First-principles data

formula  symmetry  system  functional  result  measured
F₅SbZn  C2/c, monoclinic  -  r2SCAN shifted to the HSE06 gap  energy at which direct absorption first reaches 1 per micrometre 5.89 eV; calculated offset of the absorption onset above the band gap 0.00 eV; energy at which direct absorption first reaches 10 per micrometre 6.03 eV; coefficient of direct absorption for 589 nm light 0.00 per μm; ideal solar conversion efficiency of a 0.5 micron thick PV cell without phonon-assisted absorption 0.0 %  -
GeRu₂SiY₂  P4mm, tetragonal  external pressure of 4 GPa  DFT-PBEsol  lowest Γ-point phonon frequency excluding acoustic modes (imaginary reported as negative) 132.7 cm⁻¹  -
In4Ga2P5As  P3m1  +1.5% uniaxial strain along [1-100]  hybrid DFT (HSE06)  calculated VBM–CBM gap 0.83 eV  -
GaNi₂V  Fm3̄m, cubic  -  RPBE  length of lattice vector a 5.853 Å  a = 5.806 Å (diffraction)